Simulation summary

BaNa$_{2}$S$_{2}$ (P$\bar{3}$m1) / WC / volume 26.8 Å³ per atom
In5GaN4As2 (P1) / PET-OMat-S (machine-learned potential) / volume 18.8 Å³ per atom
TiMoN (I41md), +2% uniaxial strain along [110] / PBEsol / volume 11.9 Å³ per atom
K4Ce3AgS8 (R-3m, rhombohedral) / r²SCAN+rVV10 / volume 26.3 Å³ per atom
Ca$_{4}$GeTe$_{5}$ (I4/mmm) / PBEsol / volume 30.2 Å³ per atom
α-P$_{2}$W, under uniaxial strain of +1.5% in the [100] direction / r2SCAN / volume 14.8 Å³ per atom [observed: unstrained P2W (C2/m): volume 14.60 Å³/atom (diffraction)]
PoSZr (Pnma) / HSE06+D3(BJ) / volume 26.1 Å³ per atom
AlCoPtTi (I$\bar{4}$m2) / HSE06 / volume 13.5 Å³ per atom
In$_{2}$PdRh (P4/mmm) / PET-OMat-S (machine-learned potential) / volume 17.5 Å³ per atom
HfNiPtIn (F-43m) / r2SCAN / volume 16.6 Å³ per atom
As$_{4}$BeMgSn$_{2}$ (I$\bar{4}$) / PBEsol / volume 24.5 Å³ per atom
O$_{9}$PaSr$_{3}$Ti$_{2}$ (P$\bar{3}$m1) / r2SCAN / volume 13.6 Å³ per atom
Al$_{12}$Mg$_{16}$Ta (I$\bar{4}$3m) / r2SCAN / volume 19.2 Å³ per atom
K$_{2}$MnSe$_{2}$ (Ibam) / r²SCAN+rVV10 / volume 29.3 Å³ per atom [observed: volume 30.44 Å³/atom (diffraction)]
MoRu$_{3}$V$_{4}$ (Pmmm) / r2SCAN / volume 13.6 Å³ per atom
AlIrNbTe$_{5}$ (Pnma) / r²SCAN+rVV10 / volume 26.9 Å³ per atom
AlB$_{2}$P$_{3}$ (P3m1), under uniaxial strain of +0.75% in the [0001] direction / PBEsol / volume 14.3 Å³ per atom
Pd$_{3}$Y$_{2}$Zn (P4/mmm), (001) biaxial strain, ε = -2% / PBEsol / volume 18.2 Å³ per atom
NbRhIrGa (I-4m2) / r2SCAN / volume 14.9 Å³ per atom
N$_{4}$Ti$_{3}$V (Cmmm), (001) biaxial strain, ε = -1.5% / PET-OMAD-S (machine-learned potential) / volume 8.9 Å³ per atom
Au$_{5}$Pd (Cmmm) / SevenNet-l3i5 (machine-learned potential) / volume 17.6 Å³ per atom
Ba2CeRuO6 (Fm-3m) / r2SCAN / volume 15.0 Å³ per atom
C$_{4}$Cs$_{2}$N$_{4}$Ni (C2/m) / r2SCAN / volume 23.3 Å³ per atom
zinc blende CaTe / PET-OMat-S (machine-learned potential) / volume 45.0 Å³ per atom [observed: CaTe (Fm-3m): volume 31.93 Å³/atom (diffraction)]
Ag$_{2}$CdSiTe$_{4}$ (I$\bar{4}$) / PBEsol / volume 30.6 Å³ per atom
BaGa$_{5}$Pd$_{2}$ (Immm) / r2SCAN / volume 19.8 Å³ per atom
C$_{2}$CaO$_{6}$Sr (R$\bar{3}$) / r2SCAN / volume 13.2 Å³ per atom [observed: C2CaO6Sr (Pmc21): volume 12.24 Å³/atom (diffraction)]
Na2Mn(SO4)2 (C2/c) / r²SCAN+U / volume 12.2 Å³ per atom
InB3As4 (R3m), at 10 GPa / LDA / volume 14.7 Å³ per atom
Ni$_{9}$RuTi$_{2}$ (P4/mmm) / r2SCAN / volume 11.5 Å³ per atom
Ga$_{3}$PdZr$_{3}$ (C2/m) / r2SCAN / volume 18.5 Å³ per atom
AlSi$_{3}$Sr$_{4}$ (Pmm2) / r2SCAN / volume 29.1 Å³ per atom